Calculated properties

Measurements on AgBiS2 (P-3m1) find a volume of 22.79 Å³/atom (diffraction).
Q: What does DFT (r2SCAN) give for rhombohedral silver bismuth sulfide (AgBiS2) in R-3m, rhombohedral?
A: The cell volume per atom is 22.2 Å^3/atom.

Task: estimate the SevenNet-0 (machine-learned potential) result for cubic Ru-Ir compound RuIr3 in Pm-3m, cubic.
Answer: cell volume per atom 14.4 Å^3/atom

Q: What does DFT (r2SCAN) give for orthorhombic Zr-Pt-Cu compound Zr4PtCu3 in Pmm2, orthorhombic?
A: The cell volume per atom is 18.0 Å^3/atom.

Task: estimate the PET-OMat-S (machine-learned potential) result for tetragonal K2RuClBr5 in I4mm, tetragonal.
Answer: cell volume per atom 31.6 Å^3/atom

Task: estimate the r2SCAN+rVV10 result for trigonal cesium magnesium cadmium chloride Cs3MgCd2Cl9 in P-3m1, trigonal.
Answer: cell volume per atom 27.4 Å^3/atom

Task: estimate the DFT (r2SCAN) result for orthorhombic La-Ni-Cu compound LaNi3Cu in Imma, orthorhombic.
Answer: cell volume per atom 16.1 Å^3/atom

Q: What does DFT (r2SCAN) give for Ag2CuBi3 in P3m1?
A: The cell volume per atom is 24.4 Å^3/atom.

As measured, C8H8Br4 (P21/c) has a volume of 13.40 Å³/atom (173 K, diffraction).
Task: estimate the r2SCAN+rVV10 result for monoclinic C8H8Br4 in P21/c, monoclinic.
Answer: cell volume per atom 12.9 Å^3/atom

Q: What does hybrid DFT (HSE06) give for hexagonal Zr2N2Po in P63/mmc, hexagonal?
A: The cell volume per atom is 17.2 Å^3/atom.

Task: estimate the DFT (r2SCAN) result for rhombohedral HfTiCN in R3m, rhombohedral.
Answer: cell volume per atom 11.0 Å^3/atom

Task: estimate the DFT (r2SCAN) result for rhombohedral titanium gallium nitride Ti2GaN in R3m, rhombohedral.
Answer: cell volume per atom 12.9 Å^3/atom

Q: What does DFT (r2SCAN) give for tetragonal Zr-Mn-Fe compound Zr5MnFe4 in P4/mmm, tetragonal?
A: The cell volume per atom is 16.8 Å^3/atom.

Task: estimate the DFT (r2SCAN) result for Mn2CoB2 in Cmmm.
Answer: cell volume per atom 9.2 Å^3/atom

Q: What does DFT (r2SCAN) give for hexagonal iron tantalum selenide FeTa4Se8 in P63/mmc, hexagonal?
A: The cell volume per atom is 20.7 Å^3/atom.

Q: What does DFT (r2SCAN) give for monoclinic niobium cobalt phosphide NbCoP in P21/m, monoclinic?
A: The cell volume per atom is 12.7 Å^3/atom.

Q: What does BLYP give for cubic Ce-Pd-Bi compound Ce3Pd3Bi4 in I-43d, cubic?
A: The cell volume per atom is 27.6 Å^3/atom.